{"compound": "RuIrNiAl3", "space_group": "P4mm", "method": "PET-OMAD-S (machine-learned potential)", "elastic stiffness coefficient c44 [GPa]": 115.4, "Hill-averaged Poisson ratio": 0.267, "longitudinal sound velocity vl (polycrystalline) [km/s]": 5.992, "transverse wave speed cT in a polycrystalline solid [km/s]": 3.377, "θD from the mean sound velocity [K]": 478.5}
{"compound": "FeNiB2", "space_group": "I41md", "method": "r²SCAN", "formation enthalpy [eV/atom]": -0.25}
{"compound": "silver trifluoride (AgF₃)", "space_group": "R3̄c, rhombohedral", "method": "HSE06", "calculated smallest direct gap [eV]": 2.38, "crystallographic density Dx [g/cm³]": 4.49}
{"compound": "ordered GaGe₀.₅Si₁.₅P", "space_group": "R3m, rhombohedral", "method": "r²SCAN", "formation enthalpy [eV/atom]": -0.24}
{"compound": "La₂CaS₃F₂", "space_group": "P4/nmm, tetragonal", "method": "r²SCAN", "magnetic moment [μB per atom]": 0.00}
{"compound": "potassium tetraiodopalladate (K₂PdI₄)", "space_group": "P4/mmm, tetragonal", "method": "r²SCAN", "magnetic moment [μB per atom]": 0.00}
{"compound": "Ga₂NiY", "space_group": "Cmcm, orthorhombic", "method": "r²SCAN", "highest zone-centre vibrational wavenumber excluding the longitudinal-optical (LO) shift [cm⁻¹]": 235, "lowest optic-mode frequency ω_opt,min [cm⁻¹]": 102, "in-phase vibration frequency of Y and its periodic replicas [cm⁻¹]": 147}
{"compound": "Y₂GeI₂", "space_group": "P3̄m1, trigonal", "method": "PBE", "magnetic moment [μB per atom]": 0.00}
{"compound": "BeBaSe₂", "space_group": "C2/c, monoclinic", "method": "PBE", "magnetic moment [μB per atom]": 0.00}
{"compound": "ThOCN₂", "space_group": "C2/m, monoclinic", "method": "r²SCAN", "crystallographic density Dx [g/cm³]": 6.39, "cohesive energy [eV/atom]": 6.92}
{"compound": "NbAl₂LiO₆", "space_group": "R3, rhombohedral", "method": "r2SCANh", "magnetic moment [μB per atom]": 0.00}
{"compound": "PaLaO₄(100) slab", "space_group": "P4/mmm, tetragonal", "method": "r2SCAN+rVV10", "surface energy γ [J/m²]": 1.13}
{"compound": "TlF", "space_group": "Pbcm", "experiment": "density = 8.36 g/cm³ (293 K), cohesive energy = 582 kJ/mol (heats of formation)", "method": "r2SCAN+rVV10", "crystallographic density Dx [g/cm³]": 9.07, "decomposition energy (negative if stable) [meV atom⁻¹]": -239, "cohesive energy [eV/atom]": 3.51}
{"compound": "InRu₂W", "space_group": "Fm3̄m, cubic", "method": "PET-MAD-S 1.6 (machine-learned potential)", "remark": "doubtful: the cell is unstable against strain in DFT", "bulk modulus [GPa]": 229}
{"compound": "CoLuH₄", "space_group": "Cmcm, orthorhombic", "method": "r²SCAN", "atomic volume [Å³/atom]": 8.1}
{"compound": "CoBaN", "space_group": "P4/mmm, tetragonal", "method": "r2SCAN+rVV10", "magnetic moment [μB per atom]": 0.00}
{"compound": "TlFeCl3", "space_group": "C2/c", "method": "r2SCAN+U+rVV10", "crystallographic density Dx [g/cm³]": 4.97, "decomposition energy (negative if stable) [meV atom⁻¹]": 19}
{"compound": "InAg₃", "space_group": "Pmm2, orthorhombic", "method": "LDA", "remark": "doubtful", "average band velocity magnitude at EF [10⁵ m/s]": 10.54}
{"compound": "WTiGe₂", "space_group": "P4mm, tetragonal", "method": "PET-MAD-S 1.6 (machine-learned potential)", "wavenumber of the lowest-lying optical phonon at the Brillouin zone centre (negative if imaginary) [cm⁻¹]": 124.3}
{"compound": "gamma titanium aluminide", "system": "at 10 GPa", "method": "PBEsol", "basal-plane ρλ [10⁻¹⁶ Ω m²]": 7.433, "ρ0λ along c [10⁻¹⁶ Ω m²]": 9.680}
{"compound": "NiO", "space_group": "Fm-3m", "experiment": "ordered moment = 1.698 μB (for Ni, 300 K, neutron powder diffraction)", "method": "r²SCAN", "remark": "not the ground state; doubtful", "largest on-site spin moment [μB]": 1.686}
{"compound": "wurtzite aluminum nitride", "system": "+1% biaxial strain in the (10-10) plane", "method": "PET-MAD-S 1.6 (machine-learned potential)", "energy relative to the unstrained structure [meV atom⁻¹]": 2.603, "mean in-plane stress σ∥ (positive = tensile) [GPa]": 3.946}
{"compound": "tetragonal diplatinum silicide", "system": "+3% biaxial strain in the (001) plane", "method": "revPBE", "remark": "without LO-TO splitting", "ω_max(Γ) [cm⁻¹]": 314}
{"compound": "CuLaSe₂", "space_group": "P2₁/c, monoclinic", "experiment": "density = 6.65 g/cm³ (monoclinic, X-ray)", "method": "PBE", "crystallographic density Dx [g/cm³]": 6.35, "decomposition energy (negative if stable) [meV atom⁻¹]": -8, "cohesive energy [eV/atom]": 4.58}
{"compound": "BiSbSe2Te", "system": "sheet, two layers, parallel, Se over Bi", "method": "LDA", "binding energy per unit area between the two layers [J/m²]": 0.214}
{"compound": "D022 vanadium trialuminide", "space_group": "I4/mmm, tetragonal", "system": "+2% biaxial strain in the (001) plane", "method": "r²SCAN", "remark": "doubtful", "average DOS within approximately ±0.2 eV of the Fermi level [states/eV per atom]": 0.168}
{"compound": "BiSnCs", "space_group": "P6̄m2, hexagonal", "method": "r2SCAN+rVV10", "crystallographic density Dx [g/cm³]": 6.02, "cohesive energy [eV/atom]": 2.64, "total DOS at the Fermi energy [per eV per atom]": 0.03}
{"compound": "L12 Ag₃Mg", "experiment": "volume = 17.34 Å³/atom (diffraction)", "method": "PET-OMat-S (machine-learned potential)", "atomic volume [Å³/atom]": 18.0}
{"compound": "ScMgRuH6", "space_group": "F-43m", "method": "r²SCAN", "crystallographic density Dx [g/cm³]": 3.98, "decomposition energy (negative if stable) [meV atom⁻¹]": 47, "cohesive energy [eV/atom]": 3.33, "total DOS at the Fermi energy [per eV per atom]": 0.32}
{"compound": "Cs2In3", "space_group": "I4/mmm", "method": "HSE06", "calculated energy gap [eV]": 0.25}
{"compound": "ZrNI", "space_group": "P21/c", "method": "HSE06", "calculated smallest direct gap [eV]": 2.50}
{"compound": "ZrGeSb", "space_group": "P4/nmm, tetragonal", "method": "PET-OMAD", "isochoric thermal pressure coefficient γV (ML potential, 300 K) [MPa/K]": 3.25}